Computed values

| formula | symmetry | system | method | remark | result | observed |
|---|---|---|---|---|---|---|
| Ge2Ta | P6222, #180 | - | r2SCAN | - | E_form -0.20 eV per atom | - |
| Ba3Ge5 | Cmcm | - | r2SCAN | - | reflectance at a wavelength of 450 nm 40 %; reflectance at a wavelength of 550 nm 41 %; reflectance at a wavelength of 633 nm 36 %; reflectance at a wavelength of 650 nm 35 % | - |
| Rb3ZnBr5 | Pnma | - | r2SCAN+rVV10 | - | root-mean-square displacement of Rb along one axis at 298 K 0.178 angstrom; root-mean-square displacement of Zn along one axis at 298 K 0.150 angstrom; root-mean-square displacement of Br along one axis at 298 K 0.184 angstrom | - |
| GaIrMo | I4mm, #107 | - | r2SCAN | - | average atomic basin volume of molybdenum from Bader analysis 14.0 Å^3; average atomic basin volume of iridium from Bader analysis 17.4 Å^3; average atomic basin volume of gallium from Bader analysis 12.1 Å^3 | - |
| PbSe2Te2Zn3 | Cmm2, #35 | - | DD-r2SCANH | - | calculated bandgap energy 1.56 eV | - |
| CuLiN4P2 | C2221, #20 | - | r2SCAN | - | bulk modulus B 182 GPa | - |
| Y5In3 | P63/mcm | - | r2SCAN | - | interband imaginary permittivity ε″ at 0.5 eV 49; interband imaginary permittivity ε″ at 0.75 eV 30; interband imaginary permittivity ε″ at 1 eV 26; interband imaginary permittivity ε″ at 1.25 eV 22; interband imaginary permittivity ε″ at 1.5 eV 22; interband imaginary permittivity ε″ at 2 eV 16 | - |
| AuNiPd2 | P4/mmm, #123 | - | r2SCAN | - | absolute local spin moment on Ni including SOC 1.00 Bohr magnetons | - |
| Pt2Sb2Sr | I4/mmm, #139 | - | r2SCAN | - | ħω_p (intraband, unscreened) 4.92 eV; lowest principal unscreened plasma frequency 4.82 eV; lowest volume plasmon energy Ep 13.42 eV; solar absorptance of an opaque sample 44 %; VLT (10 nm film) 20 %; hyperbolic window width 0.00 eV | - |
| C3IN | P21/m, #11 | using the C3BrN cell parameters | r2SCAN+D3(BJ) | doubtful | directionally averaged hole effective mass (harmonic mean) 1.185 m0 | - |
| Mn2NiO4 | Fdd2, #43 | - | HSE06 | - | calculated bandgap energy 2.87 eV | - |
| SmH2Br | R-3m | - | r2SCAN+rVV10 | - | principal EFG component Vzz at the Br site 2.71 ×10²¹ V/m²; EFG asymmetry (Br) 0.00; magnitude of the Br quadrupole coupling constant 20.2 MHz; highest Br NQR frequency 10.1 MHz | - |
| O8SnW2 | P2/c, #13 | holes | r2SCAN + spin-orbit coupling | The holes are so heavy that they may hop rather than move in bands, which the calculation assumes | peak τ-scaled power factor σS²/τ at 300 K 15 ×10¹⁰ W/(m K² s); peak τ-scaled power factor σS²/τ at 600 K 19 ×10¹⁰ W/(m K² s); peak τ-scaled power factor σS²/τ at 900 K 19 ×10¹⁰ W/(m K² s) | - |
| Al2AsLiS2 | I-4m2, #119 | - | a fit to the RPA's screening (on r2SCAN's bands) | - | screening wave vector 1.20 Å⁻¹ | - |
| ScBi4Se7 | P-3m1 | - | vdW-DF3-opt1 | - | average DOS within approximately ±0.4 eV of the Fermi level 0.488 states/eV per atom | - |
| Cs2NpO12Pa3 | R-3m, #166 | - | r2SCAN | - | average atomic basin volume of cesium from Bader analysis 42.7 Å^3; average atomic basin volume of protactinium from Bader analysis 15.9 Å^3; average atomic basin volume of neptunium from Bader analysis 13.2 Å^3; average atomic basin volume of oxygen from Bader analysis 17.7 Å^3 | - |
| Ag7Ga5 | C2/m, #12 | - | r2SCAN | - | worst-axis resistivity scaling figure of merit ρ0 × λ 14.5 ×10⁻¹⁶ Ω m² | - |
| Ge2InLiSr2 | Pnma, #62 | - | r2SCAN | - | B/G 1.24; longitudinal elastic wave velocity (vl) 4.26 km s⁻¹; transverse wave speed cT 2.66 km s⁻¹; mean sound velocity vm 2.93 km s⁻¹; T_Debye 297 K; glass limit of κ_lat 0.62 W/mK | - |
| Pt2SnSi | Pmmn | - | r2SCAN | - | average atomic basin volume of platinum from Bader analysis 21.1 Å^3; average atomic basin volume of tin from Bader analysis 18.7 Å^3; average atomic basin volume of silicon from Bader analysis 10.9 Å^3 | - |
| K2HfH6 | P-62m | interstitial K | r2SCAN with HSE06 band edges | - | ZPL for capture of a valence-band hole (initial charge state 0) 3.91 eV; relaxation energy for hole capture in charge state 0 0.65 eV; mean phonon energy Eph for capture of a hole by the 0 charge state 110 meV; classical hole capture barrier from the configuration coordinate diagram (initial charge 0) 4.05 eV; photoluminescence peak energy for radiative recombination of a valence-band hole with the defect in charge state 0 3.26 eV; spectral width of the emission at T = 300 K (h⁺ capture, initial q = 0) 0.64 eV | - |
| BaPt5Si12 | C2/m, #12 | - | r2SCAN | - | worst-axis resistivity scaling figure of merit ρ0 × λ 193 ×10⁻¹⁶ Ω m² | - |
| Al3Ca2 | Fdd2, #43 | - | r2SCAN | - | mean net atomic charge of Ca from Bader analysis 1.31 e; mean net atomic charge of Al from Bader analysis -0.87 e | - |
| Fm-3m Co2FeAl(110) on Fm-3m Pd(110) | - | - | r2SCAN+rVV10 | - | work of separation 4.45 J m-2; shortest nearest-neighbour distance across the interface 2.45 angstrom; contact potential 0.00 eV | - |
| PbFCl-type CaClH | - | - | r2SCAN | - | high-frequency edge of the phonon DOS 1155 1/cm; highest Γ-point LO phonon wavenumber 1155 1/cm; average phonon frequency 427 1/cm; first-moment Debye temperature 820 K; width of the largest phonon bandgap 537 1/cm; phonon zero-point energy EZP 79.5 meV atom⁻¹ | - |
| Br2Cr2SSe | Pmm2, #25 | - | r2SCAN+rVV10 | - | number of electrons in occupied 4p states per Br atom 5.4; Br 4p-band center vs. VBM (occupied states) -2.67 eV | - |
| NiO5RaY2 | Immm, #71 | - | r2SCAN+U | - | mean net atomic charge of Ra from Bader analysis 1.57 e; mean net atomic charge of Y from Bader analysis 2.18 e; mean net atomic charge of Ni from Bader analysis 1.24 e; mean net atomic charge of O from Bader analysis -1.44 e | - |
| PrFeSiGe | Amm2 | - | PBEsol | - | average volume per atom 17.1 A^3/atom | - |
| Cu2NpI6 | C2/m | - | r2SCAN+U+rVV10 | - | N_3d(EF) of Cu in states/(eV·Cu atom) 0.27; N_6d(EF) of Np in states/(eV·Np atom) 0.013; N_5f(EF) of Np in states/(eV·Np atom) 1.75; N_5p(EF) of I in states/(eV·I atom) 0.31 | - |
| Cu3Ti2 | I4/mmm, #139 | - | HSE06 | - | average volume per atom 13.9 A^3/atom | volume = 13.77 Å³/atom (diffraction) |
| Mn3As2 | C2/m | (101) surface, ending in As over As and 2 Mn | r2SCAN | - | outward relaxation of surface As atoms relative to the slab center -0.09 angstrom | - |
| IrScTiZn | F-43m, #216 | - | r2SCAN | - | calculated electronic band gap Eg with SOC included 0.00 eV | - |
| HfGeF8 | Cccm | - | r2SCAN+rVV10 | - | net spin moment 0.00 Bohr magnetons per atom | - |